Calculated properties

Compound & Space group & System & Theory & Remark & Result & observed \\
\hline
rubidium thorium fluoride (Rb2ThF6) & P-62m, hexagonal & La substituting for Th, defect formation energy minimized over growth conditions & r²SCAN with HSE06 band edges & - & defect formation enthalpy with the Fermi energy at midgap -1.54 eV & - \\
FeAgSn$_4$ & I4/mcm & - & DFT-r2SCAN & - & B$_0$ 63 GPa & - \\
LaVO$_4$ & I4$_1$/a & - & DFT-r2SCAN & without LO-TO splitting & highest-frequency Γ mode without LO–TO splitting 851 cm⁻¹ & LaVO4 (monazite, P21/c): highest zone-centre phonon 881 cm⁻¹ (infrared) \\
Fe$_2$InSnO$_6$ & P1 & at 600 K & r²SCAN+U & - & cubic anharmonicity of the forces at classical thermal amplitudes as a percentage of the harmonic term 23; 4ph percentage of the scattering rate of heat-carrying modes 8; 100 × κ$_C$/(κ$_P$ + κ$_C$) 15 & - \\
cubic ZrO$_2$ (110) on YAlO$_3$ (100) & - & - & r²SCAN+rVV10 with HSE06 band edges & - & E$_v$(ZrO$_2$) - E$_v$(YAlO$_3$) 1.29 eV; E$_c$(ZrO$_2$) - E$_c$(YAlO$_3$) -1.07 eV & - \\
Y$_3$ScCu$_2$ & Pmc2$_1$ & - & DFT-r2SCAN & - & DOS at the Fermi level 0.71 per eV per atom & - \\
Sc$_3$Mg$_3$Pt$_2$ & P-62m & - & DFT-r2SCAN & - & bandwidth of hyperbolic dispersion 0.00 eV; ⟨ε$_2$^inter⟩ (800–2500 nm) 46 & - \\
ordered BaW$_{0.5}$Mo$_{0.5}$O$_4$ & I-4 & - & DFT-r2SCAN & - & energy above the hull (EAH) 0.0 meV per atom; E$_{coh}$ per atom 6.18 eV atom⁻¹; density 5.62 g/cm3; ΔH$_f$ (incl. SOC) -2.814 eV atom⁻¹ & - \\
Cs2CdSnTe4 & I-42m & - & DFT-r2SCAN & - & formation energy from the elements -0.82 eV atom⁻¹ & - \\
Ga(SO$_4$)F & P-1 & - & DFT-r2SCAN & - & n(O 2p) per atom summed over filled states 4.8; VBM-referenced center of mass of the occupied O 2p partial DOS -2.86 eV; n(F 2p) per atom summed over filled states 5.5; VBM-referenced center of mass of the occupied F 2p partial DOS -3.21 eV & - \\
MnRhSi & Pnma & - & DFT-r2SCAN & - & cell volume per atom 13.9 A^3/atom & - \\
ordered inverse spinel MgGa$_2$O$_4$ & P4$_1$22 & missing Ga atom (V$_\text{Ga}$), site 4b at 0.5 0.24 0, in the growth that favours it most & r²SCAN with HSE06 band edges & - & defect formation enthalpy with the Fermi energy at midgap 4.81 eV & - \\
SrPdCu & Imma & - & DFT-r2SCAN & - & DOS at the Fermi level 0.25 per eV per atom & - \\
MnCoRuGe & F-43m & - & DFT-r2SCAN & - & real permittivity ε′ at 633 nm 17; Im(ε) at 633 nm 23 & - \\
OsGeSi & P4mm & - & DFT-PBEsol & - & density 10.50 g/cm3; energy above the convex hull of competing phases 203 meV per atom; Fermi-level density of states 0.183 per eV per atom & - \\
Ba5Au2Ga & I4/mcm & - & DFT-r2SCAN & - & magnetic polarization J 0.016 T; spin polarization P at the Fermi energy 14 % & - \\
HgPtS$_2$ & P2$_1$/c & - & DFT-r2SCAN & - & B$_0$ 56 GPa & - \\
TaW4 & I4/m & - & DFT-r2SCAN & - & r2SCAN-calculated fluorine adsorption energy ΔE_F -1.879 eV & - \\
AlB2-type DyGa$_2$ & - & - & DFT-r2SCAN & - & lightness in the CIE L*a*b* color space 74; redness (a*) 1; b* value 2; C* value in CIELAB color space 2 & - \\
ordered W$_{0.5}$Mo$_{0.5}$S$_{0.5}$Se$_{1.5}$ & Pm & -0.8% uniaxial strain along [010] & MACE-MPA-0+D3(BJ) (machine-learned potential) & - & cell volume per atom 19.9 A^3/atom & - \\
Pt$_3$PdGe$_4$ & Pm & - & DFT-r2SCAN & - & average DOS within approximately ±0.2 eV of the Fermi level 0.246 states/eV per atom; Hill shear modulus 62.08 GPa; modulus of elasticity (Hill average) 164.0 GPa; ν$_{VRH}$ 0.321; v$_L$ (polycrystal) 4.349 km/s; transverse wave speed c$_T$ in a polycrystalline solid 2.232 km/s & - \\
CsRb$_6$KO & P1 & - & DFT-r2SCAN & - & Drude plasma frequency 2.56 eV; rms band velocity at the Fermi level 5.32 ×10⁵ m/s; bulk resistivity × electron mean free path 40.8 ×10⁻¹⁶ Ω m²; lowest plasma frequency ω$_p$ 2.49 eV; Drude plasma energy (maximum over directions) 2.62 eV; ρ$_{0λ}$ along the best axis 39.3 ×10⁻¹⁶ Ω m² & - \\
PtAu$_4$ & Immm & - & DFT-r2SCAN & - & theoretical band-gap energy 0.00 eV & - \\
Y on Ge(001) & - & - & DFT-r2SCAN & - & specific interface energy γ$_i$ -3.29 J m⁻² & - \\